Simulation summary

| Crystal | Symmetry | System | Theory | Calculated maximum gap around the Fermi energy [eV] | Calculated gap between the highest occupied and lowest unoccupied levels [eV] | net μ_spin per cell [Bohr magnetons] | Largest local spin magnetic moment μ_spin [Bohr magnetons] | lab value |
|---|---|---|---|---|---|---|---|---|
| Sr2MnSi2O7 | P-421m | neutral Cu interstitial, 48-atom cell | PBE0-1/3 | 3.367 | 3.367 | 19 | 4.285 | - |
| chalcopyrite zinc germanium arsenide | - | titanium substituting for zinc (TiZn), 1-in-8 replacement | HSE06 | 0.821 | 0.821 | 2 | 1.391 | undoped ZnGeAs2 (I-42d): band gap 1.15 eV |